First-principles data

Compound & Symmetry & Case & lab value & Functional & Remark & Result \\
\hline
AlNbO4 & P2/c & - & - & r2SCAN & - & rms displacement along one axis at 298 K (Al) 0.061 Å; rms displacement along one axis at 298 K (Nb) 0.057 Å; rms displacement along one axis at 298 K (O) 0.068 Å \\
Pd$_{8}$Ge$_{2}$Sb & C2/m & - & - & r2SCAN & - & resistivity times mean free path along worst axis 18.2 ×10⁻¹⁶ Ω m² \\
Ca2PF & Pmmn & +1% biaxial strain in the (001) plane & - & HSE06 & - & computed smallest direct gap 1.979 eV; energy relative to the unstrained cell 1.508 meV/atom; mean in-plane stress, positive in tension 1.107 GPa \\
NaPb$_{2}$CrCl$_{8}$ & P2/m & - & - & r²SCAN+U+rVV10 & - & distance to the next valence band of its spin 0.15 eV \\
Sr$_{2}$SnSbP & P2$_{1}$/m & - & - & r²SCAN+rVV10 & - & bulk over shear modulus 2.49; longitudinal sound speed 3.53 km/s; transverse sound speed 1.81 km/s; mean sound speed 2.02 km/s; Debye temperature 188 K; minimum lattice thermal conductivity 0.39 W/(m K) \\
Nb$_{4}$Rh$_{4}$Ga$_{2}$BiSb & I$\bar{4}$ & - & - & HSE06 & without LO-TO splitting & highest zone-center phonon frequency 252 cm⁻¹ \\
rutile lead(IV) oxide & - & Ta$_{Pb}$ defect, 1/8 substitution & - & rSCAN & doubtful: it includes the strain energy of another functional's geometry & substitution energy -7.43 eV \\
BaHfTe$_{2}$ & Pmmn & - & - & r2SCAN & the magnetic order is undecided & net magnetic moment 0.05 μB per atom \\
Ni$_{14}$IrZn & Amm2 & - & - & r2SCAN & - & sizes of spin moments (with spin-orbit coupling, Ir) 0.50 μB; net spin moment (with spin-orbit coupling) 10.29 μB per formula unit \\
TaFeRh6 & P4/mmm & - & - & r2SCAN & - & states at Fermi level with spin-orbit coupling 0.64 per eV per atom; cohesive energy with spin-orbit coupling 5.83 eV/atom \\
V$_{6}$Ga$_{2}$N & I4/mmm & - & - & r2SCAN & - & nearest neighbours (V–N) 1.94 Å; nearest neighbours (V–Ga) 2.67 Å \\
WNi$_{2}$ & Immm & -2% equibiaxial strain in (001) & - & PBEsol & - & density of states within about 0.2 eV of the Fermi level 0.586 states/eV per atom; mean Fermi velocity 4.132 10⁵ m/s; energy relative to the unstrained cell 15.88 meV/atom; mean in-plane stress, positive in tension -10.73 GPa \\
Fddd TiGe2(001) on I4/mmm Ca2ZnN2(001) & - & - & - & r²SCAN+rVV10 & this method failed a lab check: work of separation & work of separation 1.30 J/m² \\
ScPdZn$_{11}$ & C2/m & - & - & r2SCAN & - & resistivity times mean free path along worst axis 13.7 ×10⁻¹⁶ Ω m² \\
RbNaS & P4/nmm & V$_{Rb}$ defect & - & r²SCAN+rVV10 with HSE06 band edges & further charges may be stable & zero phonon line (electron capture at charge 0) 2.70 eV; relaxation energy (electron capture at charge 0) 0.56 eV; mean phonon energy (electron capture at charge 0) 23 meV; lower bound on the Huang Rhys factor (electron capture at charge 0) 24.7; classical barrier to nonradiative capture (electron capture at charge 0) 2.02 eV; emission peak if radiative (electron capture at charge 0) 2.13 eV \\
TlV$_{2}$(P$_{2}$O$_{7}$)$_{2}$ & P$\bar{1}$ & - & - & r²SCAN+U & - & magnetisation 0.13 T \\
Y$_{3}$PdZn$_{3}$ & Imm2 & - & - & r2SCAN & - & bulk modulus 70 GPa \\
BaCaBiBr & R$\bar{3}$m & - & - & PET-MAD-S 1.6 (machine-learned potential) & - & formation energy -1.73 eV per atom \\
cubic hafnium(IV) nitride & - & [111] axis strained uniaxially by -1.2% & unstrained Hf3N4 (I-43d): band gap = 1.8 eV (at an unstated temperature, by x-ray absorption and emission) & HISS & - & computed smallest direct gap 2.435 eV; hole mass (harmonic mean over directions) 0.485 m_e; energy relative to the unstrained cell 1.557 meV/atom; uniaxial stress, positive in tension -3.946 GPa \\
K2ScPaSe4 & P2/m & - & - & r²SCAN+rVV10 & - & sizes of spin moments (with spin-orbit coupling, Sc) 0.22 μB; sizes of spin moments (with spin-orbit coupling, Pa) 1.06 μB \\
SrCa$_{5}$P$_{4}$ & C2/m & - & - & r²SCAN+rVV10 & - & formation energy -1.26 eV per atom \\
Y$_{2}$Fe$_{3}$Co & R$\bar{3}$m & - & - & r²SCAN + SOC & - & orbital moments (spins along c, Co) 0.069 μB; orbital moments (spins along a, Y) -0.006 μB; orbital moments (spins along a, Co) 0.067 μB \\
Hf$_{2}$SnSiO$_{8}$ & Cmm2 & - & - & r2SCAN & - & hole mass (harmonic mean over directions) 1.950 m_e \\
chalcopyrite ZnGeP2 & I-42d & Ge vacancy & - & r²SCAN with HSE06 band edges & further charges may be stable & unpaired electrons (charge +2) 0.00; unpaired electrons (charge +1) 1; unpaired electrons (charge 0) 0.00; unpaired electrons (charge -3) 1; unpaired electrons (charge -4) 0.00 \\
Sc$_{2}$Fe$_{3}$Al & P6$_{3}$/mmc & (20$\bar{2}$1) facet & - & r2SCAN & - & surface energy 1.98 J/m² \\
Ba4BiSbO8 & Cmmm & - & - & r2SCAN & - & electrons per atom (filled shells, Ba 5p) 5.9; band centre from the valence band top (filled shells, Ba 5p) -12.39 eV; electrons per atom (filled shells, Bi 6s) 1.7; band centre from the valence band top (filled shells, Bi 6s) -8.33 eV; electrons per atom (filled shells, Bi 6p) 1.3; band centre from the valence band top (filled shells, Bi 6p) -4.66 eV \\
cubic perovskite strontium metasilicate & - & - & - & r2SCAN & - & electron Frohlich coupling 1.57; electron polaron binding 151 meV; electron polaron mass 0.46 m_e; hole Frohlich coupling 3.14; hole polaron binding 309 meV; hole polaron mass 3.1 m_e \\
magnesium cyanamide (MgCN$_{2}$) & R$\bar{3}$m & Ga$_{Mg}$ defect, 6.25% Ga doping & - & HSE06 & - & computed widest gap near the Fermi level 2.879 eV; computed gap between filled and empty levels 0.862 eV; net spin moment of the cell 1 μB; largest spin moment on one atom 0.391 μB \\
BaAu$_{2}$GeTe$_{2}$S$_{2}$ & C2 & - & - & r²SCAN+rVV10 & - & field gradient Vzz (Ba) -6.64 ×10²¹ V/m²; field gradient's asymmetry (Ba) 0.94; quadrupole coupling size (Ba) 37.9 MHz; highest NQR line (Ba) 21.5 MHz; field gradient Vzz (Ge) -1.52 ×10²¹ V/m² \\
Hf$_{2}$Ru$_{3}$Sb$_{2}$ & R3m & - & - & optB86b-vdW & - & net magnetic moment 0.00 μB per atom \\
Mn$_{3}$Ta$_{2}$O$_{8}$ & I4$_{1}$/a & - & - & r²SCAN+U & - & net magnetic moment 0.00 μB per atom \\
Ba$_{10}$Ta$_{10}$O$_{21}$N$_{9}$ & Pmmm & - & - & r2SCAN & - & states at Fermi level with spin-orbit coupling 0.07 per eV per atom \\